DFT results

V2CoPt6 intermetallic [Fmmm]
functional: DFT-r2SCAN
mean Bader charge (V): 1.36 e
mean Bader charge (Co): 0.45 e
mean Bader charge (Pt): -0.53 e

CaS2O3·6H2O [P-1]
functional: r2SCAN+rVV10
hole mass (at 25° from [101]): 33 m_e

P2/c ZnWO4 (110) on top of I4/mmm Ca2ZnN2 (001)
functional: r2SCAN+rVV10
work of separation: 0.975 J/m²
shortest distance across: 1.92 Å
interface dipole: 2.86 eV

Rb3PbNp2O9 (rubidium lead neptunium oxide) [P-3m1]
functional: r2SCAN+U
sizes of spin moments (with spin-orbit coupling, Np): 1.17 μB

TaCu2Al intermetallic [P4mm]
functional: WC
density of states within about 0.2 eV of the Fermi level: 0.364 states/eV per atom
mean Fermi velocity: 5.941 10⁵ m/s

tetragonal thallium indium diselenide [I4/mcm]
functional: AM05
volume: 28 Å³ per atom
expt.: volume = 27.90 Å³/atom (diffraction)

tungstic oxide (WO3) [Pbcn], oxygen vacancy, 8d site (0.22, 0.49, 0.01)
functional: r2SCAN with HSE06 band edges
remark: further charges may be stable
transition level above valence band (+2/+1): 2.86 eV
transition level below conduction band (+2/+1): 0.02 eV
transition level above valence band (+1/0): 2.88 eV
transition level below conduction band (+1/0): 0.00 eV

C6H3Li2N3O7 [P2_1], n-type conduction
functional: HSE06+SOC
highest power factor over relaxation time (300 K): 7.2 ×10¹⁰ W/(m K² s)
highest power factor over relaxation time (600 K): 11 ×10¹⁰ W/(m K² s)
highest power factor over relaxation time (900 K): 11 ×10¹⁰ W/(m K² s)

Ba6BiB3S12 [P21/c]
functional: DFT-PBE
formation energy: -1.4 eV per atom

Y2C [P-3m1]
functional: r2SCAN+rVV10
reflectance (450 nm): 30 %
reflectance (550 nm): 33 %
reflectance (633 nm): 30 %
reflectance (650 nm): 31 %

Hf2ZrSn [P4/mmm]
functional: DFT-r2SCAN
formation energy: -0.3 eV per atom

potassium hydrogen selenite (KHSeO3) [P-1], 300 K
functional: DFT-r2SCAN
cubic forces at classical thermal displacements percent of harmonic: 21

HfMoO4 (hafnium molybdenum oxide) [C2/m]
functional: r2SCAN+U and HSE06
highest polar longitudinal frequency: 763 cm-1

NaCu2O2 (sodium copper oxide) [Pnma]
functional: DFT-r2SCAN
rms displacement along one axis at 0 K (Na): 0.061 Å
rms displacement along one axis at 0 K (Cu): 0.045 Å
rms displacement along one axis at 0 K (O): 0.056 Å

TiNb2Rh9 intermetallic [P4/mmm]
functional: DFT-r2SCAN
volume: 14 Å³ per atom

HfNb2Al intermetallic [P4/mmm]
functional: DFT-r2SCAN
density of states within about 0.2 eV of the Fermi level: 0.912 states/eV per atom
mean Fermi velocity: 3.159 10⁵ m/s
Drude plasma energy (mean over directions): 4.020 eV
Drude plasma energy (in the basal plane): 3.860 eV
Drude plasma energy (along c): 4.322 eV
resistivity times mean free path, ρλ (mean over directions): 11.37 10⁻¹⁶ Ω m²

C2H6Br5SeTa [Cmc2_1], biaxially strained by +0.8% in the (100) plane
functional: DD-r2SCANH
theoretical smallest direct gap: 4.062 eV

mercury(II) orthoborate (Hg3(BO3)2) [R-3c]
functional: r2SCAN and r2SCAN+rVV10
electronic permittivity: 4.04
ionic permittivity: 3.42
refractive index: 2.01
birefringence: 0.330
reflectance below the gap: 0.113
electronic polarisability: 17.5 Å³ per formula unit

AgInBi intermetallic [Immm]
functional: r2SCAN+rVV10
volume: 24 Å³ per atom

Li2C2O2N8·4H2O [P-1]
functional: r2SCAN+rVV10
field gradient Vzz (Li): 0.059 ×10²¹ V/m²
field gradient's asymmetry (Li): 0.66
quadrupole coupling size (Li): 0.057 MHz
highest NQR line (Li): 0.030 MHz
field gradient Vzz (C): 1.38 ×10²¹ V/m²
field gradient's asymmetry (C): 0.47

MgBeO2 (magnesium beryllium oxide) [Pna2_1], terbium-on-magnesium substitution
functional: r2SCAN with HSE06 band edges
remark: further charges may be stable; 4f levels left out
transition level above valence band (+1/0): 5.92 eV
transition level below conduction band (+1/0): 0.63 eV

anti-K2NiF4-type Ca4Bi2O
functional: r2SCAN and r2SCAN+rVV10
electronic permittivity: 8.70
ionic permittivity: 16.5
refractive index: 2.95
birefringence: 0.131
reflectance below the gap: 0.244
electronic polarisability: 31.4 Å³ per formula unit

hexagonal molybdenum phosphide, neutral molybdenum vacancy, μ_Mo at the Mo-rich limit
functional: DFT-r2SCAN
unrelaxed formation energy: 2.62 eV
change of net moment: 0.0 μB

V4CrRu5 intermetallic [P4/mmm]
functional: DFT-r2SCAN
plasma frequency: 3.07 eV
rms Fermi velocity: 2.42 ×10⁵ m/s
resistivity times mean free path: 14.9 ×10⁻¹⁶ Ω m²
lowest plasma frequency: 1.71 eV
highest plasma frequency: 3.56 eV
resistivity times mean free path along best axis: 11.2 ×10⁻¹⁶ Ω m²

SrPdSb [P63/mmc], (11-20) surface, 4.5 Å film
functional: HISS
density of states within about 0.4 eV of the Fermi level: 0.623 states/eV per atom

NaHgIF2 [P2_1/m]
functional: r2SCAN+rVV10 shifted to the HSE06 gap
onset of direct absorption at 1 per μm: 2.96 eV
theoretical onset above band gap: 0.16 eV
onset of direct absorption at 10 per μm: 4.05 eV
direct absorption at 589 nm: 0.00 per μm
efficiency of an ideal solar cell 0.5 μm thick by direct absorption: 5.4 %

Sc2SeS [R-3m]
functional: r2SCAN with the coupling to phonons
Sommerfeld coefficient γ in r2SCAN: 6.52 mJ/(mol K²)

KGdPdO3 (potassium gadolinium palladium oxide) [C2/m]
functional: DFT-r2SCAN
theoretical least direct gap: 1.29 eV

Nb0.5V0.5As2 [C2/m], random alloy
functional: DFT-r2SCAN
formation energy: -0.5 eV per atom

Cu4B4TeSe7 [P2]
functional: DFT-HSE06
electronic permittivity: 7.97
lowest optical vibration at Γ: 69 cm⁻¹
highest vibration at Γ, with the longitudinal shift: 647 cm⁻¹

rhombohedral tungsten disulphide, positive charge carriers (holes)
functional: HSE06+SOC
Seebeck coefficient at 300 K (doping 1e+18 per cm³): 431 μV/K
Seebeck coefficient at 300 K (doping 1e+19 per cm³): 238 μV/K
Seebeck coefficient at 300 K (doping 1e+20 per cm³): 83 μV/K
Seebeck coefficient at 300 K (doping 1e+21 per cm³): 36 μV/K

gamma′-tetrairon nitride [Pm-3m]
functional: DFT-r2SCAN
interband ε2 (0.5 eV): 69
interband ε2 (0.75 eV): 34
interband ε2 (1 eV): 30
interband ε2 (1.25 eV): 22
interband ε2 (1.5 eV): 20
interband ε2 (2 eV): 18